First-principles data

DFT (r2SCAN) predicts that CsAu(IO3)4 [P1] has a volume of 18.0 Å³ per atom. Measurements on CsAu(IO3)4 (C2) find a volume of 17.16 Å³/atom (293 K, diffraction).